{"compound": "Ce(HPO3)2", "space_group": "P-3m1", "method": "r2SCAN+rVV10", "calculated band gap [eV]": 1.69}
{"compound": "Na2AuSbCl6", "space_group": "P1", "method": "r2SCAN+rVV10", "calculated band gap [eV]": 3.33}
{"compound": "Tl2PbPuCl8", "space_group": "P2/m", "method": "HSE06", "calculated band gap [eV]": 1.50}
{"compound": "(110)-oriented CsCl-type CsH surface", "space_group": "Pm-3m", "system": "7.9 Å film", "observed": "CsH (Fm-3m): band gap 4.4 eV (at zero pressure)", "method": "HSE06", "remark": "doubtful: the cell, or its vacuum, may be too small for this result", "calculated band gap [eV]": 2.76}
{"compound": "Mn3TeO6", "space_group": "R-3", "observed": "optical gap 2.6 eV (from a plot for an indirect gap, at room temperature, by diffuse reflectance, on a powder)", "method": "HSE06", "calculated band gap [eV]": 2.51}
{"compound": "TiCrB2", "space_group": "Amm2", "method": "r2SCAN", "calculated band gap [eV]": 0.00}
{"compound": "C6H2F4", "space_group": "P21/c", "method": "DD-RSH-CAM", "calculated band gap [eV]": 7.31}
{"compound": "ordered SrSe0.25S0.75", "space_group": "Cmmm", "method": "PBEsol", "calculated band gap [eV]": 2.17}
{"compound": "Cu3CrS4", "space_group": "I-42m", "method": "r2SCAN", "calculated band gap [eV]": 0.00}
{"compound": "ZrFeB4", "space_group": "Pbam", "method": "r2SCAN", "calculated band gap [eV]": 0.00}
{"compound": "ZrNF", "space_group": "P21/c", "method": "HSE06", "calculated band gap [eV]": 3.29}
{"compound": "Hf4Ir3Cu", "space_group": "I4/mmm", "method": "r2SCAN", "calculated band gap [eV]": 0.00}